DFT results

* HfMoSn2Se8 [C2/m, #12], under biaxial strain of -2.25% in the (010) plane: PBEsol+DMFT electronic heat capacity coefficient γ 37.62 mJ/(mol K²)
* Ag2CdVS2Te2 [Fmm2, #42]: PBEsol+DMFT electronic heat capacity coefficient γ 35.640 mJ/(mol K²)
* CrCoNi2S4 [P-42m, #111]: PBEsol+DMFT electronic heat capacity coefficient γ 68.056 mJ/(mol K²)
* B2 TiAl [Pm-3m]: PBEsol+DMFT electronic heat capacity coefficient γ 7.516 mJ/(mol K²)
* FeCo4Sn5 [P4/mmm], on the lattice of FeCo4Ga5: PBEsol+DMFT electronic heat capacity coefficient γ 22.31 mJ/(mol K²)
* Hf2VS6 [R-3]: PBEsol+DMFT electronic heat capacity coefficient γ 42.597 mJ/(mol K²)
* Mo2AsP [Pmm2, #25], periodic 2/2 multilayer: PBEsol+DMFT electronic heat capacity coefficient γ 4.448 mJ/(mol K²)
* CoCu5 [P4/mmm, #123]: PBEsol+DMFT electronic heat capacity coefficient γ 35.574 mJ/(mol K²)
* L10 VIr: PBEsol+DMFT electronic heat capacity coefficient γ 6.552 mJ/(mol K²)
* Heusler VNi2Sn: PBEsol+DMFT electronic heat capacity coefficient γ 18.664 mJ/(mol K²)
* Hf5TiS6 [P-62m, #189], under biaxial strain of +1% in the (0001) plane: PBEsol+DMFT electronic heat capacity coefficient γ 1.98 mJ/(mol K²)
* YRu3AlSn [P6_3/mmc, #194], under biaxial strain of +3.6% in the (0001) plane: PBEsol+DMFT electronic heat capacity coefficient γ 24.900 mJ/(mol K²)
* LiRhSi2 [P4/nmm, #129]: PBEsol+DMFT electronic heat capacity coefficient γ 2.752 mJ/(mol K²)
* Ta3Ni4 [I4/mmm, #139], uniaxial strain ε = +2% along [100]: PBEsol+DMFT electronic heat capacity coefficient γ 9.590 mJ/(mol K²)
* Co2Cu2NiAg [Amm2, #38]: PBEsol+DMFT electronic heat capacity coefficient γ 122.82 mJ/(mol K²)
* NiSi [Pmmn], +2.25% shear strain between [001] and [010]: PBEsol+DMFT electronic heat capacity coefficient γ 1.362 mJ/(mol K²) [experimental value: unstrained NiSi (Pnma): Sommerfeld coefficient = 1.73 mJ/(mol K²)]
* ZrMoGe4 [Cmmm, #65]: PBEsol+DMFT electronic heat capacity coefficient γ 5.610 mJ/(mol K²)
* TaVS4 [C2/m, #12]: PBEsol+DMFT electronic heat capacity coefficient γ 27.984 mJ/(mol K²)
* Co2HfSi2 [I4/mmm]: PBEsol+DMFT electronic heat capacity coefficient γ 7.330 mJ/(mol K²)
* TiBiS2 [P-6m2, #187], +3.6% shear, axes [11-20] and [0001]: PBEsol+DMFT electronic heat capacity coefficient γ 12.712 mJ/(mol K²)
* Mn4GeS8, slab cut parallel to the (001) plane, approximately 14 Å thick, indexed in the ordered unit cell, with Te on the outermost S sites: PBEsol+DMFT electronic heat capacity coefficient γ 73.03 mJ/(mol K²)
* HfWNbC3 [I4mm, #107]: PBEsol+DMFT electronic heat capacity coefficient γ 5.466 mJ/(mol K²)
* KNiF2Cl2 [P4/mmm, #123]: PBEsol+DMFT electronic heat capacity coefficient γ 29.184 mJ/(mol K²)
* NbBSe [R-3m, #166]: PBEsol+DMFT electronic heat capacity coefficient γ 1.761 mJ/(mol K²)
* MoZn2 [Cmcm]: PBEsol+DMFT electronic heat capacity coefficient γ 3.495 mJ/(mol K²)
* CoRuP2 [P2_1/m, #11], uniaxial strain ε = +0.5% along [010]: PBEsol+DMFT electronic heat capacity coefficient γ 2.752 mJ/(mol K²)
* MnIr3Pd [Imm2, #44], constrained to the MnCo3Pd lattice: PBEsol+DMFT electronic heat capacity coefficient γ 14.415 mJ/(mol K²)
* Ni4Cu3 [I4/mmm], -1.5% biaxial strain in the (001) plane: PBEsol+DMFT electronic heat capacity coefficient γ 61.054 mJ/(mol K²)
* FeCo2AlC [P4/mmm, #123], under biaxial strain of +2% in the (100) plane: PBEsol+DMFT electronic heat capacity coefficient γ 23.710 mJ/(mol K²)
* Ti4CoAg [P4/mmm, #123]: PBEsol+DMFT electronic heat capacity coefficient γ 14.982 mJ/(mol K²)
* CoPt3Ni4 [C2, #5]: PBEsol+DMFT electronic heat capacity coefficient γ 124.56 mJ/(mol K²)
* Mg2NiAg [Fm-3m, #225]: PBEsol+DMFT electronic heat capacity coefficient γ 4.520 mJ/(mol K²)